First-principles data

- CdHg$_4$Se$_3$Te$_2$(1 0 0) surface (Imm2, no. 44), 4.5 Å thick film: r²SCAN surface formation energy 0.2 J m⁻²
- Y$_2$Bi$_2$O (C2/m, no. 12): r2SCAN+rVV10 PDOS(E$_F$) of yttrium 4d orbitals per eV per atom of Y 0.22, PDOS(E$_F$) of bismuth 6s orbitals per eV per atom of Bi 0.017, PDOS(E$_F$) of bismuth 6p orbitals per eV per atom of Bi 0.26, PDOS(E$_F$) of oxygen 2p orbitals per eV per atom of O 0.016
- Ba2BiMnSe5 (Cmc21): r2SCAN+rVV10 local magnetic moment on Mn 3.84 μ_B
- CsAuO$_2$ (C2/m, no. 12): HSE06 formation energy per atom -0.6 eV per atom
- Zr$_2$N$_2$Te (P$\bar{3}$m1, no. 164), [11$\bar{2}$0] axis strained uniaxially by -0.75%: r2SCAN-L average DOS within approximately ±0.2 eV of the Fermi level 0.116 states/eV per atom
- Ga3AlSb3N (Pmm2): GGA-PBEsol average DOS within approximately ±0.4 eV of the Fermi level 0.164 states/eV per atom
- PbSe2 (I4/mcm), electrons: r2SCAN with spin–orbit coupling (remark: The undoped crystal's own electrons and holes change the coefficient by 10 μV/K or more up to 10¹⁹ per cm³ at 300 K, up to 10²⁰ at 600 K and up to 10²⁰ at 900 K, and the second set's often at heavier doping and lower temperature too. Those values hang on the overlap, and on giving electrons and holes the same relaxation time. r2SCAN can close a real gap. HSE06 gives these bands no gap) maximum power factor per unit relaxation time (PF/τ) at 300 K 3.0 ×10¹⁰ W/(m K² s), maximum power factor per unit relaxation time (PF/τ) at 600 K 9.8 ×10¹⁰ W/(m K² s), maximum power factor per unit relaxation time (PF/τ) at 900 K 18 ×10¹⁰ W/(m K² s)
- FeRhPt$_2$ (P4/mmm, no. 123): r²SCAN unscreened free-carrier plasma energy ħω_p 6.70 eV, smallest principal Drude plasma energy ħω_p 5.11 eV, plasmonic quality factor −ε$_1$/ε$_2$ at 633 nm 0.37, fraction of incident sunlight absorbed by an opaque specimen 29 %, visible transmittance T$_{vis}$ at a film thickness of 10 nm 14 %, width of the hyperbolic region 0.00 eV
- Na$_3$BeAlSi$_2$O$_8$ (P2$_1$2$_1$2, no. 18): r²SCAN (remark: without LO-TO splitting) maximum zone-center phonon frequency (no LO-TO splitting) 1098 cm^-1
- KNbSi2O7 (P4bm): r²SCAN ω$_{LO}$,max 1277 cm^-1
- LaPt3In2 (Pnma): r²SCAN avg. Bader vol. (La) 20.0 Å3, avg. Bader vol. (Pt) 22.5 Å3, avg. Bader vol. (In) 16.9 Å3
- beta-silicon nitride (P6$_3$/m, no. 176): HSE06 calculated minimum direct band gap 6.03 eV, density 3.21 g/cm^3, signed distance to the hull of all other phases (positive above) -511 meV atom⁻¹; vs lab value: density = 3.2 g/cm³ (β, whisker); Si3N4 (cubic spinel, Fd-3m): band gap = 4.8 eV (powder, soft X-ray absorption and emission spectroscopy)
- K$_4$Co$_3$F$_{12}$ (C2/m, no. 12): r2SCAN+U shifted to the HSE06 gap calculated E$_{onset}$ − E$_g$ 1.32 eV, photon energy at which the direct absorption coefficient reaches 10 μm⁻¹ 4.93 eV, direct absorption coefficient at 589 nm 0.00 per μm, ideal solar cell efficiency η (thickness L = 0.5 μm, direct absorption) 0.1 %
- LuBiO$_3$ (Pnma, no. 62), $\mathrm{Cl_{O}}$ defect, Wyckoff position 8d at (0.18, 0.56, 0.67), chemical potential limit that minimizes the defect formation energy: r2SCAN with HSE06 band edges (remark: further charges may be stable) E$_f$(q = +1, E$_F$ = E$_{VBM}$) 0.73 eV
- YMg$_3$Ga$_2$ (Immm, no. 71): r²SCAN average volume per atom 22 Å³ per atom
- La$_2$Pd$_3$CuAs$_4$ (P$\bar{4}$m2, no. 115): r²SCAN average Bader charge of La 1.64 e, average Bader charge of Pd -0.47 e, average Bader charge of Cu 0.09 e, average Bader charge of As -0.49 e
- Mg$_3$ZnSe$_4$(2 1 0) surface (Pmn2$_1$, no. 31): r²SCAN surface formation energy 0.5 J m⁻²
- perovskite Mn$_2$CrSbO$_6$: r2SCAN+U n-type DOS effective mass 1.4 m_e, effective conduction band density of states (300 K) 4.3e+19 cm^-3, energy distance to the next-lowest conduction band with the same spin orientation 0.00 eV, valence-band hole effective mass 3.7 m_e, hole DOS mass m$_{dh}$ 5.4 m_e, N$_V$ (300 K) 3.2e+20 cm^-3
- BaAgZn (P-6m2): r²SCAN average volume per atom 29 Å³ per atom
- Zr$_2$TiIn$_2$ (C2/m, no. 12): r²SCAN largest sphere-integrated spin magnetic moment 1.13 μ_B
- Rb$_3$TmY$_2$O$_6$ (C2/m, no. 12): r²SCAN O 2p electron count per atom (filled states) 5.1, occupied O 2p band center relative to the valence band maximum -1.04 eV
- Zn2MoO4(TeO3) (P21): r²SCAN (remark: signs depend on the cell's orientation) piezoelectric strain coefficient d$_{34}$ 6.3 pC/N, piezoelectric strain coefficient d$_{36}$ 3.9 pC/N
- Ba$_2$Sn$_3$O$_8$ (C2/m, no. 12), $\mathrm{Sn_{Ba}}$ defect: r2SCAN with HSE06 band edges (remark: further charges may be stable) charge-state transition level (2+/0) referenced to the VBM 1.70 eV, charge-state transition level (2+/0) under the CBM 2.17 eV
- LaRuGe (P6$_3$/mmc, no. 194): r²SCAN formation energy per atom -0.6 eV per atom
- Mg$_2$As$_2$O$_7$·2H$_2$O (P2$_1$/c, no. 14), $\mathrm{F_{i}}$ defect: r²SCAN effective volume of one added fluorine atom 7.5 Å3, Δμ$_{tot}$ of the cell upon incorporation of a single F atom 0.99 μ_B
- ZrZn$_3$ (Pm$\bar{3}$m, no. 221): MACE-MPA-0 (machine-learned potential) lowest optical-branch frequency at the BZ center (negative for an imaginary mode) 98.62 cm^-1
- CaPtAu$_2$ (P4/mmm, no. 123): r²SCAN density of states at the Fermi energy 0.16 per eV per atom
- Sr$_2$Pt(OH)$_8$(1 0 0) surface (P2$_1$/c, no. 14), top layer H, then O, H and O: r²SCAN isotropic part of the surface stress tensor (positive for tension) 0.4 N/m
- tetragonal yttrium lithium fluoride: r²SCAN shear modulus G 33.7 GPa, E-modulus 89.6 GPa, negative ratio of transverse to axial strain 0.33, density 4.00 g/cm^3, incompressibility K 86.2 GPa, universal anisotropy 1.0; vs lab value: shear modulus = 32 GPa, Young's modulus = 75.8 GPa (tetragonal), Poisson's ratio = 0.33 (laser rod material), density = 3.99 g/cm³ (scheelite), bulk modulus = 80 GPa (equation-of-state fit to experimental data)
- CuMg3O4 (I4/mmm), temperature: 300: Boltzmann equation in PET-MAD, on a structure that the potential relaxed and DFT didn't MLIP-BTE fraction of phonon thermal conductivity arising from intermode tunneling at 300 K 4.00 %, 4ph share of the total scattering rate of heat-carrying phonons at 300 K (phonon BTE with an ML potential) 7.0 %, κ-weighted median phonon MFP (MLIP, BTE, 300 K) 135.0 nm, MLIP lattice thermal conductivity in the a direction at 300 K from the phonon BTE 20.09 W/(m·K), κ$_{lat}$ along the b axis at 300 K from the phonon Boltzmann equation with a machine-learned potential 20.09 W/(m·K), c-axis lattice thermal conductivity at 300 K from the Boltzmann transport equation with a machine-learned potential 15.83 W/(m·K)
- Ca2Cu (C2/m): r²SCAN avg. Bader vol. (Ca) 23.4 Å3, avg. Bader vol. (Cu) 42.9 Å3
- sinoite (disilicon dinitride oxide), $\mathrm{Al_{Si}}$-$\mathrm{O_{N}}$ associate: HSE06 pairing energy for ($\mathrm{Al_{Si}}$-$\mathrm{O_{N}}$)$^{•}$ formed from $\mathrm{Al_{Si}}^{×}$ + $\mathrm{O_{N}}^{•}$ (energy cost of separating the pair) 0.82 eV, pairing energy for ($\mathrm{Al_{Si}}$-$\mathrm{O_{N}}$)$^{×}$ formed from $\mathrm{Al_{Si}}$′ + $\mathrm{O_{N}}^{•}$ (energy cost of separating the pair) 1.55 eV